First-principles data

Compound  Space group  Functional  V(300 K) [Å3/atom]  ρ(300 K) [g/cm^3]  Bulk modulus without zero-point or thermal effects [GPa]  Modulus of hydrostatic compression at a temperature of 0 K [GPa]  Modulus of hydrostatic compression at a temperature of 300 K [GPa]  Heat capacity Cp at room temperature [J/(mol K)]  experimental value
CuAu-ordered GaAs₀.₅P₀.₅  -  DFT (r2SCAN)  21.60  4.71  80  79  78  45.2  -
C  Fd-3m  DFT (r2SCAN)  5.71  3.49  451  436  436  6.1  volume = 5.67 Å³/atom (293 K, diffraction), density = 3.51 g/cm³ (diamond, type IIa), bulk modulus = 442 GPa (diamond, isothermal), heat capacity = 6.113 J/(mol K) (diamond, 298 K)
Hf₅BN₄  #87  DFT (r2SCAN)  12.14  13.12  254  249  246  201  -
Bi₂(SeO₃)₂(SeO₄)  #15  DFT (r2SCAN)  15.24  5.92  33  32  30  291  volume = 14.59 Å³/atom (173 K, diffraction)
CaTa4O11  P6322  DFT (r2SCAN)  12.97  7.52  189  187  186  302  volume = 12.84 Å³/atom (diffraction), density = 7.6 g/cm³ (X-ray density)
M-type lutetium orthotantalate (LuTaO4)  #15  DFT (r2SCAN)  11.95  9.72  172  168  164  115.2  LuTaO4 (P2/c): volume = 11.92 Å³/atom (diffraction); LuTaO4 (phase not stated): density = 9.75 g/cm³
GeSiO4  P3121  DFT (r2SCAN)  13.20  3.45  42  41  41  96.6  -
SrSc₂S₄  #62  DFT (r2SCAN)  21.97  3.30  75  74  72  161.7  volume = 21.44 Å³/atom (diffraction)